DFT results

When YNi4CuSn2 (No. 166) is calculated with DFT-r2SCAN, the permittivity at 633 nm (ε1) is -5.3 and the permittivity at 633 nm (ε2) is 15.
We ran HSE06 + spin-orbit coupling on electrons in AuCl (I41/amd) and found that its highest power factor over relaxation time (with a coefficient of at least 100 microvolt per K, 600 K) is 5.3 ×10¹⁰ W/(m K² s).
When Lu on Ta's site in amorphous Ta2O5 (mean over sites, Fermi level at the valence band's top, against hcp Lu and bcc Ta) is calculated with DFT-r2SCAN (remark: the same calculation in HSE06 failed its lab check; a learned potential made the glass), the formation energy (charge 0) is 2.29 eV, the formation energy (charge -1) is 3.63 eV and the formation energy (charge -2) is 4.37 eV.
When Fm-3m Cu(110) on Pmn21 Cu3AsS4(010) is calculated with r2SCAN+rVV10 (remark: this method failed a lab check: work of separation), the work of separation is 1.99 J/m².
We ran DFT-r2SCAN on Zr5Fe2Pd (No. 140) and found that its log moment slope with log volume is 2.36 and its hydrostatic bulk modulus is 109 GPa.
We ran MACE-MPA-0 (machine-learned potential) on Cd5AuAg2 (No. 71) (remark: doubtful: it relaxed to a cell whose proportions differ from the given one's by over 8%) and found that its shear modulus (Hill average) is 17.10 GPa, its Young's modulus (Hill average) is 47.25 GPa, its highest zone-centre vibration of the computed cell is 148.2 cm⁻¹, its energy of mixing from Au3Ag and Cd3Ag in the Cmmm structure is -50.20 meV/atom, its Poisson's ratio (Hill average) is 0.381 and its longitudinal speed of sound in a polycrystal is 2.963 km/s.
When potassium hexafluororuthenate(V) (No. 166) is calculated with DFT-r2SCAN, the field gradient Vzz (K) is 1.07 ×10²¹ V/m², the field gradient's asymmetry (K) is 0.00, the quadrupole coupling size (K) is 1.56 MHz, the highest NQR line (K) is 0.779 MHz, the field gradient Vzz (Ru) is -0.66 ×10²¹ V/m² and the field gradient's asymmetry (Ru) is 0.01.
When a (001) slab of Pb12Bi2Se15 (No. 87) is calculated with r2SCAN+rVV10, the surface energy is 0.39 J/m².
When AgV2S4 (No. 156) is calculated with r2SCAN+rVV10, the states at the Fermi level is 0.30 per eV per atom.
When Kurrol's salt (sodium metaphosphate) (No. 14) is calculated with DFT-r2SCAN, the energy above hull is 10 meV/atom, the cohesive energy is 4.99 eV/atom and the density is 2.62 g/cm³. When NaPO3 (P21/c) is measured, the density is 2.54 g/cm³ (Kurrol's salt, monoclinic, single crystal, pycnometry or flotation).
When Sr2SnSi2 (No. 65) is calculated with DFT-r2SCAN, the elastic constant (C11) is 110 GPa, the elastic constant (C12) is 26.5 GPa, the elastic constant (C13) is 27.0 GPa, the elastic constant (C22) is 80.6 GPa, the elastic constant (C23) is 17.7 GPa and the elastic constant (C33) is 96.6 GPa.
We ran DFT-r2SCAN on TiTaMo (No. 63) and found that its states at the Fermi level per eV per atom of its element (Ti 3d) is 1.18, its states at the Fermi level per eV per atom of its element (Ta 5d) is 0.62 and its states at the Fermi level per eV per atom of its element (Mo 4d) is 0.72.
We ran DFT-PBEsol on Cd2MgZn3Te6 (No. 1) and found that its longitudinal speed of sound in a polycrystal is 3.524 km/s, its transverse speed of sound in a polycrystal is 1.795 km/s and its elastic Debye temperature is 191.1 K.
We ran r2SCAN with HSE06 band edges on La_{Sr} in Sr2ZnMoO6 (No. 87) (growth conditions most conducive to defect formation) (remark: further charges may be stable) and found that its formation energy with Fermi level at valence band top (charge +1) is -2.96 eV and its formation energy with Fermi level at valence band top (charge 0) is 0.06 eV.
When FeCo4 (No. 139) is calculated with DFT-r2SCAN, the interband ε2 (0.5 eV) is 70, the interband ε2 (0.75 eV) is 27, the interband ε2 (1 eV) is 19, the interband ε2 (1.25 eV) is 9.3, the interband ε2 (1.5 eV) is 8.2 and the interband ε2 (2 eV) is 13.
When Sr2PtTiO6 (I4/m) is calculated with DFT-r2SCAN, the hole mass (in the ab plane) is 2.7 m_e and the hole mass (along c) is 1.3 m_e.
We ran DFT-r2SCAN on monoclinic copper germanium sulphide (No. 9) and found that its vibrational free energy (50 K) is 38 meV/atom, its vibrational free energy (100 K) is 35 meV/atom, its vibrational free energy (200 K) is 18 meV/atom, its vibrational free energy (298 K) is -9 meV/atom, its vibrational free energy (600 K) is -133 meV/atom and its vibrational free energy (1000 K) is -355 meV/atom.
We ran DFT-r2SCAN on Cs6OS2 (No. 164) and found that its density is 4.415 g/cm³, its mean distance to the nearest neighbour is 2.989 Å, its lattice constant a is 7.980 Å, its lattice constant c is 5.986 Å and its mean distance from S to its 12 nearest neighbours is 3.844 Å.
When Br substituting for Te (site 2 of 2) in ScTe (P63/mmc) (1 in 16) is calculated with PBEsol+SOC, the density of states within about 0.4 eV of the Fermi level is 0.673 states/eV per atom.
We ran GFN1-xTB (tight binding) on B2NP (No. 31) and found that its lowest optical phonon at the zone centre (negative if imaginary) is 208.7 cm⁻¹.
When Nb_{Ta} in Ta2V2C3 (No. 2) (1 in every 10 substituted) is calculated with DFT-r2SCAN, the substitution energy is 0.07 eV.
We ran GW (G₀W₀@HSE06) on In2GaAs3 (I-4m2) and found that its computed least direct gap is 0.70 eV, its quasiparticle weight at valence top is 0.76, its quasiparticle weight at conduction bottom is 0.78, its computed band gap with spin-orbit coupling is 0.60 eV and its computed least direct gap with spin-orbit coupling is 0.60 eV.
We ran DFT-HSE06 on Li2BiSbTe4 (No. 10) and found that its computed band gap is 1.28 eV.
We ran HSE06+D3 on ZnTe (F-43m) and found that its computed least direct gap is 2.43 eV, its computed band gap with spin-orbit coupling is 2.12 eV, its density is 5.81 g/cm³ and its energy above competing phases is -322 meV/atom. In experiments on it, the band gap is 2.39 eV (2 K), the band gap is 2.2 eV (cubic, 298 K) and the density is 5.636 g/cm³ (cubic, single crystal, 298 K).